Simulation summary

Formula	Symmetry	Method	Bulk modulus B [GPa]	experimental value
HfV2N2	Immm	DFT (PBEsol)	244	-
Sr2Ca2Mg	I4/mmm	r2SCAN meta-GGA	17	-
CeCu2Si2	I4/mmm	r2SCAN+D4	117	bulk modulus = 125 GPa
VSCl	C2/m	r2SCAN+rVV10	35	-
K2Mg(CO3)2	R-3m	rVV10	66	bulk modulus = 57 GPa (single crystal, synchrotron single-crystal XRD in a diamond-anvil cell)
IrCuAl2	P-6m2	DFT (PBEsol)	163	-
Ca3CuRhO6	C2/c	r2SCAN meta-GGA	118	-
Ti3TaCN3	P4/mmm	SevenNet-l3i5 (machine-learned potential)	270	-